First-principles data

Tl4Pb3P4S15 (#1) was studied in r2SCAN, where its density equals 4.67 g/cm³ and its cohesive energy Ec equals 3.36 eV/atom.
Within r2SCAN, HfN (P63/mmc) is found to have an electrical resistivity of a square nanowire 8 nm wide at 300 K (r2SCAN) of 38.5 uOhm cm.
WC-type molybdenum monocarbide was studied in PBE, where its resistivity–mean free path product in the basal plane equals 15.54 10⁻¹⁶ Ω m² and its ρ × λ parallel to the c axis equals 19.12 10⁻¹⁶ Ω m².
Within r2SCAN, BaCuGa (#187) is found to have a density of 5.59 g/cm³, a cohesive energy Ec of 3.15 eV/atom and a N(EF) of 0.643 per eV per atom.
Within PET-OMat-S (machine-learned potential), In2PSb (R-3m) is found to have a G_Hill of 18.59 GPa, a Hill-averaged Young's modulus of 49.62 GPa, a C11 of 81.94 GPa, a C12 of 37.58 GPa, a C13 of 36.62 GPa and a C33 of 66.86 GPa.
rock-salt strontium telluride was studied in PBEsol, where its electron effective mass equals 0.33 m_e.
Within r2SCAN, VMnGe (#189) is found to have a net spin moment of 0.54 μB/atom.
Os2Al (I4/mmm) was studied in r2SCAN, where its net spin moment equals 0.00 μB/atom.
Zn3Si2S7 (#20) was studied in r2SCAN, where its calculated E_gap equals 3.52 eV.
Within r2SCAN, Ni4BeB4 (#12) is found to have a net spin moment of 0.00 μB/atom.
Within r2SCAN, Sr3BP3 (#176) is found to have a highest zone-centre vibrational wavenumber excluding the longitudinal-optical (LO) shift of 612 cm⁻¹, a position of the strongest IR band of 612 cm⁻¹, a strongest IR peak intensity normalized to the sum of all IR intensities of 44 %, an integrated molar absorption coefficient of the strongest IR line of 1534 km/mol per formula unit and a total IR intensity per unit volume of 18.36 km/mol per Å³.
LiAg3Br4 (#221) was studied in an optimally tuned hybrid with spin-orbit coupling, where its calculated E_gap equals 3.21 eV.
HfBe5 (#191) was studied in r2SCAN, where its bulk resistivity at room temperature equals 26.7 uOhm cm.
SrCu (#194) (wavelength: 555, thickness: 10) was studied in PBEsol, where its smallest eigenvalue of the plasma frequency tensor equals 3.67 eV, its intermediate-to-maximum principal plasma frequency ratio equals 0.93, its reflectivity at 555 nm equals 59 %, its quasi-static Q_LSPR (−ε1/ε2) at 555 nm equals 1.04, its CIE L* equals 82 and its CIELAB a* equals 5.
Fe2O(PO4) (#15) was studied in HSE06, where its density equals 4.13 g/cm³. When Fe2O(PO4) (Pnma) is measured, the density is 4.18 g/cm³ (single crystal, direct density measurement).
Cr2Ni3Ga2B2 (#65) was studied in PBE, where its density equals 7.73 g/cm³, its energy above the convex hull of competing phases equals 87 meV per atom, its cohesive energy Ec equals 4.83 eV/atom and its N(EF) equals 0.59 per eV per atom.
Within r2SCAN, copper metavanadate (CuV2O6) (#65) (remark: the magnetic order is undecided) is found to have a net spin moment of 0.11 μB/atom.
Within PET-OMat, quasi-harmonic to first order (on a structure that the potential relaxed and DFT didn't), SrTmPb (#139) is found to have a MLIP-predicted CLTE at T = 300 K, averaged over the three axes of 16.5 ppm/K, an axial thermal expansivity along a at T = 300 K using a machine-learned force field of 9.5 ppm/K, a linear thermal expansion coefficient along the b axis at 300 K from a machine-learned potential of 9.5 ppm/K and an αc (300 K, MLIP) of 30.5 ppm/K.
Within PBE, Ba2MgMnO6 (#225) is found to have a calculated E_gap of 0.00 eV.
Within r2SCAN+rVV10, Sn2ClF3 (Cmcm) is found to have a heat of formation of -2.13 eV/atom.
Within an optimally tuned hybrid (PBE-based), PbAs2O6 (#162) is found to have a SR exact-exchange weight from optimal tuning of 25.7 % and a position variance ⟨r²⟩ − ⟨r⟩² of the tuning Wannier function of 0.98 Å².
Within HSE06, Na2PtC2 (#164) is found to have a calculated lowest direct bandgap of 0.99 eV.
B2AlP2Sb (#119) was studied in PET-OMAD-S (machine-learned potential), where its lowest ω_opt(Γ) (< 0 if imaginary) equals 135.8 cm⁻¹.
Within r2SCAN, BaZnSb2 (#44) is found to have a density of 6.05 g/cm³, an energy above the convex hull of competing phases of 0 meV per atom, a cohesive energy Ec of 2.91 eV/atom and a N(EF) of 0.07 per eV per atom. When BaZnSb2 (SrZnBi2 type, I4/mmm) is measured, the density is 6.12 g/cm³ (single crystal, X-ray density, X-ray diffraction).
Within HSE06, lead tetragermanate (PbGe4O9) (#5) is found to have a calculated E_gap of 5.30 eV.
Within r2SCAN, KGeAs (R3m) is found to have a net spin moment of 0.00 μB/atom.
Within r2SCAN, CaThTa2O8 (C2) is found to have a highest zone-centre vibrational wavenumber excluding the longitudinal-optical (LO) shift of 812 cm⁻¹, a wavenumber of the most intense Raman band in the 700–1400 cm⁻¹ region of 812 cm⁻¹, a Raman efficiency of the most intense line between 700 and 1400 cm⁻¹ of 151.4 10⁻⁹ per cm and steradian, a Raman efficiency summed over all non-longitudinal modes between 700 and 1400 cm⁻¹ of 173.9 10⁻⁹ per cm and steradian and an integrated intensity of the strongest Raman peak between 700 and 1400 cm⁻¹ relative to the whole spectrum of 20 %.
InCuS2 (P3m1) was studied in PBEsol, where its heat of formation equals -0.43 eV/atom. Experimentally, InCuS2 (I-42d) has a formation enthalpy of -0.5744 eV/atom.
CsCl-type TlBr (Pm-3m) was studied in PBE, where its density equals 7.09 g/cm³, its energy above the convex hull of competing phases equals 45 meV per atom and its cohesive energy Ec equals 2.53 eV/atom. When it is measured, the density is 7.56 g/cm³ (300 K) and the cohesive energy is 2.4 eV per atom.
TiTa2Nb2N5 (#12) (+3% biaxial strain in the (010) plane, other dimensions held) was studied in PBEsol, where its mean nearest-neighbor separation equals 2.160 Å, its minimum first-shell coordination distance d_min of Ti equals 2.158 Å and its longest Ti–X distance (X = first-shell neighbor) equals 2.297 Å.
Within PBEsol, MgZnO2 (#115) (-0.8% biaxial strain in the (100) plane) is found to have a lattice parameter c of 4.445 Å, a density of 4.315 g/cm³, a mean nearest-neighbor separation of 1.963 Å, a minimum first-shell coordination distance d_min of Zn of 1.973 Å, a longest Zn–X distance (X = first-shell neighbor) of 1.974 Å and a (100) out-of-plane strain of 0.649 %.
Within HSE06, Li4Cr3MoO8 (#5) is found to have a calculated E_gap of 3.22 eV.